Simulation summary

NiPdGeSi [Pmc2<sub>1</sub>] was studied in DFT (PBEsol), where its atomic volume equals 13.8 Å^3/atom.
Within r2SCAN+SOC, Ti3Mo5 [P4/mmm] is found to have an atomic volume of 15.7 Å^3/atom.
Within r2SCAN meta-GGA, Al<sub>3</sub>Pd<sub>2</sub>Sr<sub>2</sub> [C2/m] is found to have an atomic volume of 22.6 Å^3/atom.
Sc<sub>3</sub>LaO<sub>6</sub> [R3] was studied in r2SCAN+rVV10, where its atomic volume equals 12.6 Å^3/atom.
Within r2SCAN meta-GGA, RuCaBO<sub>5</sub> [C2/c] is found to have an atomic volume of 10.4 Å^3/atom.
Ga<sub>2</sub>In<sub>2</sub>AsSb<sub>3</sub> [Pmm2] was studied in PET-OMAD-S (machine-learned potential), where its atomic volume equals 29.9 Å^3/atom.
In3CrO6 [P21/c] was studied in r2SCAN+U, where its atomic volume equals 11.4 Å^3/atom.
Experiment gives Tm4(Te4O10)(SO4)4 (P-1) a volume of 14.35 Å³/atom (100 K, diffraction). Tm4(Te4O10)(SO4)4 [P-1] was studied in r2SCAN meta-GGA, where its atomic volume equals 14.6 Å^3/atom.
GaInZn<sub>2</sub>O<sub>5</sub> [P6<sub>3</sub>/mmc] was studied in HSE06 hybrid DFT, where its atomic volume equals 11.8 Å^3/atom.
PbCa<sub>2</sub>Te<sub>3</sub> [P-3m1] was studied in DFT-LDA, where its atomic volume equals 30.9 Å^3/atom.
Within r2SCAN meta-GGA, Pd<sub>2</sub>La<sub>2</sub>Sr [P4/mbm] is found to have an atomic volume of 28.4 Å^3/atom.
Within r2SCAN+rVV10, PrRbSeS [R3m] is found to have an atomic volume of 31.1 Å^3/atom.